DFT results

formula; space group; system; expt.; theory; remark; result
(010)-oriented SrCuMnSe3 surface; #11; 7.8 Å slab; -; HSE06 hybrid DFT; -; calculated band gap 0.00 eV
rhombohedral LaAlO3; R-3c; vacancy of Al next to a vacancy of O; -; r2SCAN meta-GGA; "the host may rearrange around v_Al–v_O(+1); a level of v_Al–v_O may be missing"; metastable charge-state transition level (1+/0) referenced to the VBM 0.19 eV
Y2TeSe2; #71; substitutional nitrogen on the selenium site; -; r2SCAN+rVV10 with HSE06 band edges; further charges may be stable; "acceptor ionization energy (0/1−) 0.35 eV; charge-state transition level (0/1−) under the CBM 1.78 eV"
SrPd3O6; #65; -; -; r2SCAN meta-GGA; -; "Drude plasma frequency 0.35 eV; √⟨v_F²⟩ 1.02 ×10⁵ m/s; product of electrical resistivity ρ and carrier mean free path λ 439 ×10⁻¹⁶ Ω m²; lowest Drude plasma frequency 0.28 eV; maximum plasma frequency 0.40 eV; product of resistivity and electron mean free path along the most favourable axis 348 ×10⁻¹⁶ Ω m²"
K2ScSbTe4; #10; -; -; r2SCAN+rVV10; doubtful; directional harmonic mean hole mass ⟨1/m_h*⟩⁻¹ 0.588 m₀
amorphous Y39Hf38La23 oxynitride with 45% N; -; -; -; r2SCAN+rVV10; a learned potential made the glass; "mean Z*_Hf 4.28 e; mean Z*_La 4.11 e; mean Z*_N -3.21 e; mean Z*_O -2.67 e; mean Z*_Y 3.69 e"
ordered Mg0.5Zn0.5S; #31; -; -; r2SCAN meta-GGA; -; "elastic stiffness C44 23.6 GPa; elastic stiffness C55 24.1 GPa; elastic stiffness C66 24.2 GPa"
(01-12)-oriented Sr4RuO6 surface; #167; outermost layer O, subsurface Sr, from the bulk band edges; -; HSE06 hybrid DFT; -; E_vac − E_VBM 4.86 eV
V6MoGe; Cmmm; -; -; r2SCAN meta-GGA; -; "imaginary part of the dielectric constant due to interband transitions at 3 eV 27; imaginary part of the dielectric constant due to interband transitions at 5 eV 11"
Ti9PbSi2C6; #164; -; -; r2SCAN meta-GGA; -; atomic volume 12.6 Å^3/atom
C8H16Cl2O2Pt; #15; -; -; r2SCAN+rVV10; -; "V_zz(O) 13.3 ×10²¹ V/m²; η of the EFG at O 0.24; O NQCC (absolute value) 8.23 MHz; highest ν_NQR(O) 2.44 MHz; V_zz(Cl) 15.3 ×10²¹ V/m²; η of the EFG at Cl 0.08"
CsHg2F8; #71; -; -; HSE06 hybrid DFT; -; largest sphere-integrated Hg moment magnitude 0.18 μ_B
YScCF2; P3m1; -; -; r2SCAN meta-GGA; -; c_v at 298 K 0.565 J g⁻¹ K⁻¹
zinc-blende BP; -; +2% [110] uniaxial strain; unstrained BP (F-43m): volume = 11.77 Å³/atom (diffraction); r2SCAN meta-GGA; -; atomic volume 11.9 Å^3/atom
LaFClI; #160; (0001) plane strained biaxially by +0.75%; -; PET-MAD-S 1.6+D3(BJ) (machine-learned potential); -; lowest q = 0 optical phonon frequency ν_opt (minus sign if imaginary) 76.35 cm-1
I4/mmm VNi3(001) on R-3m CdCN2(01-12); -; -; -; r2SCAN+rVV10; -; "minimum distance across the interface d_min 1.93 Å; potential step due to the interface dipole 1.47 eV"
LiAgGaF5; C2/c; -; -; r2SCAN meta-GGA; -; energy offset between the first and second valence bands 0.00 eV
YbFe2P2; #139; -; -; r2SCAN meta-GGA; -; "unscreened plasma energy of the conduction electrons 3.05 eV; minimum principal-axis bare plasma energy ħω_p,min 2.96 eV; lowest plasmon frequency 20.89 eV; solar absorptivity of the opaque material 50 %; T_lum (film thickness 10 nm) 30 %; width of the hyperbolic region 0.00 eV"
Hf0.1Zr0.9S3; P21/m; random alloy; -; r2SCAN+rVV10; -; "heat of mixing 0.0 meV atom⁻¹; ΔH_mix/[x(1 − x)] 0.002 eV per shared site; crystal density 3.90 g/cm^3; relative volume deviation from Vegard's law 0.1 %"
Ca2MgSc2HfO8; #14; ion: Mn2+; -; r2SCAN+U, scaled to measurement; relaxed in a mixed state, so perhaps too high; E_em(Mn²⁺) from r²SCAN+U 1.89 eV
C22H8F8; #2; substitutional sulfur on the fluorine site, 2i position, fractional coordinates 0.49, 0.99, 0.35; -; r2SCAN+rVV10 with HSE06 band edges; further charges may be stable; "acceptor ionization energy (0/1−) 1.74 eV; charge-state transition level (0/1−) under the CBM 1.69 eV"
MgGeN2; Cm; Ge vacancy, site 2a at 0.75 0 0.27, in equilibrium with the phases into which the crystal would decompose; -; r2SCAN with HSE06 band edges; further charges may be stable; "defect formation energy of the +2 charge state for E_F at the valence band edge 5.88 eV; defect formation energy of the +1 charge state for E_F at the valence band edge 6.07 eV; defect formation energy of the 0 charge state for E_F at the valence band edge 6.57 eV; defect formation energy of the -1 charge state for E_F at the valence band edge 8.40 eV; defect formation energy of the -2 charge state for E_F at the valence band edge 10.56 eV; defect formation energy of the -3 charge state for E_F at the valence band edge 12.87 eV"
Cu2CdPbS2Te2; #42; at 2 GPa; -; MS-PBEl; -; density of states N(E) averaged over approximately E_F ± 0.2 eV 0.276 states/eV per atom
interface of K0.5Ag0.5NbO3 with Sr0.5Pb0.5Hf0.75Sn0.25O3 grown on PrScO3(001); -; -; -; a dielectric-dependent hybrid + SOC; this method failed a lab check: barrier for electrons; CBO (second layer relative to the first layer) 1.96 eV
Lu2PoS2; #71; -; -; r2SCAN+rVV10; -; E_f -1.94 eV/atom
La5Zn4In; #123; -; -; r2SCAN meta-GGA; -; atomic volume 27.3 Å^3/atom
Rb3ZnF6; #2; lattice parameters set to K3ZnF6 values; -; DFT (PBEsol); -; density of states N(E) averaged over approximately E_F ± 0.2 eV 0.771 states/eV per atom
CaAu2F12; P-4m2; -; -; GW (G₀W₀@r2SCAN); -; calculated band gap 5.59 eV
La2Zn2O5; #62; -; -; r2SCAN shifted to the HSE06 gap; -; "E_onset (direct absorption, α = 1/μm) 4.99 eV; calculated absorption onset relative to the band gap 1.59 eV; E_onset (direct absorption, α = 10/μm) 5.48 eV; α_direct at λ = 589 nm 0.00 per μm; ideal PCE at 0.5 μm absorber thickness (direct transitions only) 0.0 %"
Ag3Br2F; #36; -; -; r2SCAN meta-GGA; -; "Ag–F nearest-neighbor distance 2.33 Å; Ag–Br nearest-neighbor distance 2.74 Å"
Tm2(C2O4)3·6H2O; P-1; -; -; r2SCAN+rVV10; -; K_0 40 GPa
MoO2Cl2; #9; neutral vacancy on the chlorine sublattice (site 2 of 2), cell size N_atoms = 30; -; HSE06 hybrid DFT; doubtful; calculated largest gap near E_F 1.581 eV